First-principles data

r2SCAN+rVV10 gives In₇Te₁₀ (No. 155) a calculated minimum direct energy gap of 1.37 eV. Measurements on Cd0.8Zn0.2Te (alloy, F-43m) find an optical gap of 1.57 eV (300 K, transmission cut-on energy, optical transmission). Measurements on Cd4ZnTe5 (alloy, F-43m) find a band gap of 1.57 eV (300 K, optical transmission cut-on). GW (G0W0 from r2SCAN) predicts that Cd4ZnTe5 (R3m) has a calculated minimum direct energy gap of 1.78 eV, a Z(VBM) of 0.78, a quasi-particle pole strength at the conduction band bottom of 0.80, a calculated band gap with SOC of 1.52 eV and a calculated Eg^dir (with SOC) of 1.52 eV. HSE06 gives TbYNBr₃ (No. 12) (remark: 4f levels left out) a calculated minimum direct energy gap of 3.24 eV. HSE06 predicts that 1T-germanium disulfide has a calculated minimum direct energy gap of 1.97 eV. HSE06 predicts that NaMnPaS₄ (No. 74) has a calculated minimum direct energy gap of 2.21 eV and a calculated band gap with SOC of 1.98 eV. In experiments on Ge (Fd-3m), the density is 5.33 g/cm³ (300 K, intrinsic). r2SCANh predicts that diamond-cubic germanium (No. 227) has a calculated minimum direct energy gap of 0.89 eV, a volumetric mass density of 5.33 g/cm³ and a decomposition energy ΔEd (compound minus competing phases) of -2 meV/atom. r2SCAN+rVV10 predicts that LiAg₃Br₄ (No. 121) has a calculated minimum direct energy gap of 2.12 eV. HSE06 predicts that K₃AcPu₂S₆ (No. 12) has a calculated minimum direct energy gap of 2.54 eV.